DFT results

Q: What does DFT-r2SCAN give for MAB phase Mn$_{2}$AlB$_{2}$ [Cmmm, no. 65]?
A: The largest local moment is 2.39 μB, the spontaneous magnetization is 0.00 T, the spin polarization ratio at the Fermi energy (absolute value) is 0.00 % and the E(lowest non-FM order) − E(FM) is -126 meV per magnetic atom.
Measurements on it find an ordered moment of 0.71 μB (for Mn, at 1.6 K, by neutron diffraction).

Task: estimate the DFT-r2SCAN result for kagome Fe$_{3}$Sn$_{2}$.
Answer: largest local moment 2.62 μB, spontaneous magnetization 1.04 T, spin polarization ratio at the Fermi energy (absolute value) 26 % and E(lowest non-FM order) − E(FM) 9 meV per magnetic atom
Measurements on it find an ordered moment of 2.1 μB (single crystal, for Fe, 5 K, saturation magnetization per Fe) and a net moment of 1.18 μB/atom (roughly, at 5 K).

Task: estimate the DFT-r2SCAN result for Tl$_{2}$NpF$_{6}$ [C2/c, no. 15] (remark: the magnetic order is undecided).
Answer: largest local moment 2.60 μB, spontaneous magnetization 0.22 T and E(lowest non-FM order) − E(FM) 0.0 meV per magnetic atom

Task: estimate the DFT-r2SCAN result for Ni$_{6}$IrSb [Fm$\bar{3}$m, no. 225] (remark: the magnetic order is undecided).
Answer: largest local moment 0.62 μB, spontaneous magnetization 0.49 T, spin polarization ratio at the Fermi energy (absolute value) 62 % and E(lowest non-FM order) − E(FM) 3 meV per magnetic atom

Task: estimate the DFT-r2SCAN result for Co$_{2}$Al$_{3}$ [P$\bar{3}$m1, no. 164] (remark: the magnetic order is undecided).
Answer: largest local moment 0.54 μB, spontaneous magnetization 0.18 T, spin polarization ratio at the Fermi energy (absolute value) 35 % and E(lowest non-FM order) − E(FM) 3 meV per magnetic atom

Q: What does DFT-r2SCAN give for Ni$_{2}$O$_{3}$ [R$\bar{3}$c, no. 167]?
A: The largest local moment is 0.94 μB, the spontaneous magnetization is 0.52 T, the spin polarization ratio at the Fermi energy (absolute value) is 100 % and the E(lowest non-FM order) − E(FM) is 8 meV per magnetic atom.

Task: estimate the DFT-r2SCAN result for Co$_{2}$Ni$_{5}$ [C2/m, no. 12].
Answer: largest local moment 2.04 μB, spontaneous magnetization 1.16 T, spin polarization ratio at the Fermi energy (absolute value) 68 % and E(lowest non-FM order) − E(FM) 78 meV per magnetic atom

Q: What does DFT-r2SCAN give for Y5N4 [P-3m1] (remark: the magnetic order is undecided)?
A: The largest local moment is 0.10 μB and the spontaneous magnetization is 0.02 T.

Task: estimate the DFT-r2SCAN result for Fe$_{2}$OsRh [Fm$\bar{3}$m, no. 225].
Answer: largest local moment 3.23 μB, spontaneous magnetization 0.00 T, spin polarization ratio at the Fermi energy (absolute value) 0.00 % and E(lowest non-FM order) − E(FM) -188 meV per magnetic atom

Q: What does DFT-r2SCAN give for Fe$_{4}$AlGeO$_{8}$ [P2$_{1}$3, no. 198]?
A: The largest local moment is 3.57 μB, the spontaneous magnetization is 0.58 T and the E(lowest non-FM order) − E(FM) is -113 meV per magnetic atom.

Task: estimate the DFT-r2SCAN result for FeScAlVN$_{4}$ [Pc, no. 7].
Answer: largest local moment 3.23 μB, spontaneous magnetization 0.00 T and E(lowest non-FM order) − E(FM) -41 meV per magnetic atom

Q: What does DFT-r2SCAN give for Pb8ThZr6TcO24 [R3] (remark: the magnetic order is undecided)?
A: The largest local moment is 1.69 μB and the spontaneous magnetization is 0.06 T.

Q: What does r²SCAN+U+rVV10 give for TlCu$_{2}$O$_{4}$ [I4$_{1}$/a, no. 88]?
A: The largest local moment is 0.62 μB.

Task: estimate the DFT-r2SCAN result for ZrCo$_{3}$Ge$_{3}$ [C2/m, no. 12].
Answer: largest local moment 1.34 μB, spontaneous magnetization 0.00 T, spin polarization ratio at the Fermi energy (absolute value) 0.00 % and E(lowest non-FM order) − E(FM) -48 meV per magnetic atom

Q: What does r²SCAN+U give for ZnMo$_{2}$O$_{5}$ [P3m1, no. 156]?
A: The largest local moment is 1.14 μB, the spontaneous magnetization is 0.00 T and the E(lowest non-FM order) − E(FM) is -5 meV per magnetic atom.

Q: What does DFT-r2SCAN give for VZn [Cmmm]?
A: The largest local moment is 0.69 μB, the spontaneous magnetization is 0.00 T, the spin polarization ratio at the Fermi energy (absolute value) is 0.00 % and the E(lowest non-FM order) − E(FM) is -11.6 meV per magnetic atom.

Q: What does r²SCAN+U+rVV10 give for CoCrF7 [I-4]?
A: The largest local moment is 3.11 μB, the spontaneous magnetization is 0.00 T and the E(lowest non-FM order) − E(FM) is -84 meV per magnetic atom.

Task: estimate the r²SCAN+U result for LuCr$_{2}$Mo$_{5}$O$_{12}$ [R3, no. 146].
Answer: largest local moment 2.43 μB and E(lowest non-FM order) − E(FM) -155 meV per magnetic atom

Q: What does DFT-r2SCAN give for NbWS$_{4}$ [P$\bar{6}$m2, no. 187]?
A: The largest local moment is 0.41 μB, the spontaneous magnetization is 0.00 T, the spin polarization ratio at the Fermi energy (absolute value) is 0.00 % and the E(lowest non-FM order) − E(FM) is -20 meV per magnetic atom.

Q: What does DFT-r2SCAN give for Mn$_{3}$Ge$_{2}$ [R$\bar{3}$m, no. 166]?
A: The largest local moment is 3.21 μB, the spontaneous magnetization is 0.00 T, the spin polarization ratio at the Fermi energy (absolute value) is 0.00 % and the E(lowest non-FM order) − E(FM) is -96 meV per magnetic atom.

Task: estimate the DFT-r2SCAN result for Hf3Co2Zn3 [P-62m].
Answer: largest local moment 0.78 μB, spontaneous magnetization 0.00 T, spin polarization ratio at the Fermi energy (absolute value) 0.00 % and E(lowest non-FM order) − E(FM) -18 meV per magnetic atom

Task: estimate the r²SCAN+U result for TiV$_{2}$O$_{6}$ [Cm, no. 8].
Answer: largest local moment 0.78 μB, spontaneous magnetization 0.00 T and E(lowest non-FM order) − E(FM) -1 meV per magnetic atom

Task: estimate the r²SCAN+rVV10 result for Zr$_{2}$Ag$_{3}$ [P4/nmm, no. 129].
Answer: largest local moment 0.32 μB, spontaneous magnetization 0.00 T, spin polarization ratio at the Fermi energy (absolute value) 0.00 % and E(lowest non-FM order) − E(FM) -4 meV per magnetic atom

Q: What does DFT-r2SCAN give for KBaCu$_{2}$Ti$_{2}$S$_{6}$ [Amm2, no. 38] (remark: the magnetic order is undecided)?
A: The largest local moment is 0.45 μB, the spontaneous magnetization is 0.05 T, the spin polarization ratio at the Fermi energy (absolute value) is 100 % and the E(lowest non-FM order) − E(FM) is 0.0 meV per magnetic atom.

Task: estimate the r²SCANh result for Pb26NiS27 [R3m] (remark: the magnetic order is undecided).
Answer: largest local moment 1.54 μB and spontaneous magnetization 0.02 T

Q: What does r²SCAN+U give for Fe$_{3}$RhO$_{6}$ [R3, no. 146]?
A: The largest local moment is 3.90 μB, the spontaneous magnetization is 0.57 T and the E(lowest non-FM order) − E(FM) is -144 meV per magnetic atom.

Task: estimate the r²SCAN+rVV10 result for InMoO$_{6}$ [P2$_{1}$/m, no. 11] (remark: the magnetic order is undecided).
Answer: largest local moment 0.57 μB, spontaneous magnetization 0.00 T and E(lowest non-FM order) − E(FM) -4 meV per magnetic atom

Q: What does DFT-r2SCAN give for NaMnSb [P4/nmm]?
A: The largest local moment is 4.16 μB, the spontaneous magnetization is 0.00 T and the E(lowest non-FM order) − E(FM) is -328 meV per magnetic atom.
In experiments on NaMnSb (P4/nmm), the ordered moment is 4.08 μB (for Mn, at 24 K, by neutron diffraction).

Q: What does r²SCAN+rVV10 give for Sr$_{8}$Cu$_{4}$Mn$_{6}$O$_{15}$S$_{4}$ [C2/m, no. 12] (remark: the magnetic order is undecided)?
A: The largest local moment is 3.32 μB, the spontaneous magnetization is 0.17 T, the spin polarization ratio at the Fermi energy (absolute value) is 52 % and the E(lowest non-FM order) − E(FM) is -10 meV per magnetic atom.

Task: estimate the DFT-r2SCAN result for BaIn2RuO6 [Pnma].
Answer: largest local moment 1.18 μB

Task: estimate the r²SCAN+U result for Cs$_{3}$Fe$_{3}$Os$_{4}$O$_{16}$ [P$\bar{4}$3m, no. 215].
Answer: largest local moment 3.59 μB, spontaneous magnetization 0.07 T and E(lowest non-FM order) − E(FM) -342 meV per magnetic atom

Task: estimate the DFT-r2SCAN result for Mn4Ni9Al3B2 [R-3m].
Answer: largest local moment 3.86 μB, spontaneous magnetization 0.00 T, spin polarization ratio at the Fermi energy (absolute value) 0.00 % and E(lowest non-FM order) − E(FM) -212 meV per magnetic atom